Simulation summary

DFT (r2SCAN) run on wurtzite-derived Mg2SbN3 (Cmc21) finished: E_form = -0.5 eV per atom
DFT (r2SCAN) run on WRu5 (P-62m) finished: B0 = 336 GPa
DFT (PBEsol) run on BaC4CaN4S4 (C2, #5) finished: E_form = -0.4 eV per atom
DFT (PBEsol) run on Mg4SSe2Te (Amm2, #38) finished: mean high-frequency relative permittivity = 4.910, n_avg (long-wavelength limit, mean over directions) = 2.216
DFT (r2SCAN) run on Ta4Mo2Ga3C3 (C2/c) finished: plasma frequency = 3.58 eV, root-mean-square Fermi velocity = 4.10 ×10⁵ m/s, product of resistivity and mean free path = 16.9 ×10⁻¹⁶ Ω m², lowest Drude plasma frequency = 2.36 eV, maximum plasma frequency = 4.14 eV, ρλ along the most favorable axis = 13.1 ×10⁻¹⁶ Ω m²
PET-MAD-S 1.6 (machine-learned potential) run on Al8BaLa3 (P3m1, #156) finished: lowest optical-branch frequency at the BZ center (negative for an imaginary mode) = 71.98 1/cm
r²SCAN+rVV10 run on AlGaTe4Zn (I-4, #82), T = 300 K finished: a-axis lattice thermal conductivity = 5.3 W/(m·K), κL,b = 5.3 W/(m·K), lattice thermal conductivity along the c axis = 6.0 W/(m·K)
r²SCAN+rVV10 run on S3TeTl2 (Pnma, #62), T = 300 K finished: a-axis lattice thermal conductivity = 0.57 W/(m·K), κL,b = 0.57 W/(m·K), lattice thermal conductivity along the c axis = 0.67 W/(m·K)
PET-OMat-S (machine-learned potential) run on AuCuInNi (P42/mmc, #131) finished: total-energy difference E − E(ordered F-43m) = -9.958 meV atom⁻¹
DFT (r2SCAN) run on OSSrZn (Pca21, #29) finished: ⟨q_Bader⟩(Sr) = 1.54 e, ⟨q_Bader⟩(Zn) = 1.19 e, ⟨q_Bader⟩(O) = -1.32 e, ⟨q_Bader⟩(S) = -1.41 e
r²SCAN+rVV10 run on Rh3Te8 (R-3), (11-20) surface finished: E_vac − EF = 4.9 eV
r²SCAN+rVV10 run on BiLa2Pd2 (P4/mbm, #127) finished: bare conduction-electron plasma energy Ep = 3.30 eV, lowest of the three principal unscreened plasma energies = 3.00 eV, lowest plasmon energy ħω_pl = 10.89 eV, solar absorptance αs (opaque) = 48 %, visible transmittance T_vis at a film thickness of 10 nm = 31 %, energy width ΔE of the hyperbolic window = 0.00 eV
DFT (r2SCAN) run on KInP2S7 (C2) finished: zz component of the K electric-field-gradient tensor in its principal axis system = 1.30 ×10²¹ V/m², potassium electric field gradient (EFG) asymmetry parameter = 0.62, magnitude of CQ(K) = 1.90 MHz, highest-frequency K NQR line = 1.01 MHz, zz component of the In electric-field-gradient tensor in its principal axis system = -2.40 ×10²¹ V/m², indium electric field gradient (EFG) asymmetry parameter = 0.20
r²SCAN with HSE06 band edges run on B20 GeRu, B_Ge center, growth conditions most conducive to defect formation finished: formation energy with the Fermi level at midgap = 1.43 eV
r²SCAN + spin-orbit coupling run on BaSF (C2/m), holes finished: thermopower at 900 K for a doping level of 1e+18 cm⁻³ = 805 uV/K, thermopower at 900 K for a doping level of 1e+19 cm⁻³ = 606 uV/K, thermopower at 900 K for a doping level of 1e+20 cm⁻³ = 408 uV/K, thermopower at 900 K for a doping level of 1e+21 cm⁻³ = 206 uV/K
DFT (r2SCAN) run on KNa3WO5 (C2/m) finished: ⟨q_Bader⟩(K) = 0.85 e, ⟨q_Bader⟩(Na) = 0.87 e, ⟨q_Bader⟩(W) = 2.99 e, ⟨q_Bader⟩(O) = -1.29 e
non-SCC DFTB (tight binding) run on O2Si (P212121, #19), under biaxial strain of +0.5% in the (001) plane finished: energy difference ΔE with respect to the unstrained lattice = 0.090 meV atom⁻¹, average in-plane stress (σxx + σyy)/2 (tensile > 0) = 0.222 GPa
DFT (r2SCAN) run on IrRh4Y5 (P4/mmm, #123) finished: incompressibility K = 120 GPa
PET-OMAD-S+D3(BJ) (machine-learned potential) run on zinc blende InSb, uniaxial ε_[110] = +2%, ε⊥ = 0 finished: lowest optical-branch frequency at the BZ center (negative for an imaginary mode) = 178.5 1/cm
hybrid DFT (HSE06) run on Na5Sm4Si4O16F (I-4) (remark: 4f levels left out) finished: calculated bandgap energy = 6.5 eV
hybrid DFT (HSE06) run on C2SiZr4 (Cmcm, #63) finished: D(E) averaged from about 0.4 eV below to about 0.4 eV above EF = 0.360 states/eV per atom
DFT (r2SCAN) run on brüggenite (Ca(IO3)2·H2O) finished: number of 1s electrons per hydrogen atom in filled states = 0.4, occupied H 1s band center relative to the valence band maximum = -6.61 eV, number of 5p electrons per iodine atom in filled states = 2.2, occupied I 5p band center relative to the valence band maximum = -4.84 eV, number of 2p electrons per oxygen atom in filled states = 5.0, occupied O 2p band center relative to the valence band maximum = -2.25 eV
DFT (r2SCAN) run on O2Ta (P21/c, #14) finished: G-modulus = 95.5 GPa, Young modulus = 254 GPa, Poisson ratio = 0.33, mass per unit volume = 10.1 g/cm^3, incompressibility K = 251 GPa, elastic anisotropy (universal index) = 0.33; vs observed: O2Ta (phase not stated): density 10 g/cm³ (tetragonal)
revTPSS run on NdPO4 (P21/c) finished: G_iso = 59.8 GPa, isotropic Young's modulus = 154 GPa, aggregate Poisson's ratio = 0.285, elastic stiffness constant C11 = 266 GPa, elastic stiffness constant C12 = 69.7 GPa, elastic stiffness constant C13 = 71.8 GPa; vs observed: shear modulus 61 GPa (monazite), Young's modulus 157 GPa (polycrystal)
LAK run on W2RuPt (Pmmm) (remark: doubtful: it includes the strain energy of another functional's geometry) finished: E_form = -0.1 eV per atom
DFT (r2SCAN) run on AuCuSr (P-6m2, #187) finished: dip position in the reflection spectrum = 500 nm, reflectivity at the dip wavelength = 43 %
Boltzmann equation in r²SCAN, with Mg's mass set to 112.4 run on chalcopyrite As2MgSi (I-42d, #122), temperature: 300, mass of: Mg, mass: 112.4 finished: orientation-averaged phonon thermal conductivity at 300 K from the Boltzmann transport equation using r²SCAN and a modified mass for one element = 10.40 W/(m·K), maximum directional κL at 300 K from the r2SCAN phonon Boltzmann transport equation with one element's mass modified = 10.78 W/(m·K), smallest principal component of the lattice thermal conductivity tensor at 300 K from the Boltzmann transport equation with r²SCAN and a modified mass for one element = 9.62 W/(m·K), ratio of maximum to minimum directional lattice thermal conductivity at 300 K from the Boltzmann transport equation with r2SCAN and an altered atomic mass for one element = 1.12, κ_lat (avg., isotopically pure, 300 K, r2SCAN-BTE, mass of one element modified) = 10.86 W/(m·K), average phonon linewidth-to-frequency ratio at 300 K from the r2SCAN Boltzmann transport equation with the mass of one element modified = 0.72 %
DFT (r2SCAN) run on As2CaZn2 (P-3m1, #164) finished: static k value = 19
r²SCAN+U run on CaAcCr2O8 (I-4m2) finished: Néel temperature TN = 18 K, T_MFA = 24 K, Curie–Weiss temperature = -6.1 K, bandwidth of spin-wave excitations = 19 meV, largest spin-wave velocity = 6.9 km/s, lowest magnon velocity = 2.3 km/s
DFT (r2SCAN) run on Cu2Ga2S3Se (C2, #5), T = 300 K finished: a-axis κph within one 100 nm crystallite = 3.7 W/(m·K), lattice thermal conductivity κL of an individual 100 nm crystallite along the b axis = 3.3 W/(m·K), c-axis κph within one 100 nm crystallite = 3.6 W/(m·K)
DFT (r2SCAN) run on Ca2Rh3PtAs4 (P-4m2) finished: ⟨q_Bader⟩(Ca) = 1.44 e, ⟨q_Bader⟩(Rh) = -0.47 e, ⟨q_Bader⟩(Pt) = -0.65 e, ⟨q_Bader⟩(As) = -0.20 e
r²SCAN+rVV10 run on C22H13IO2 (P-1) finished: effective hole mass along a direction 6° from the a axis = 12 m0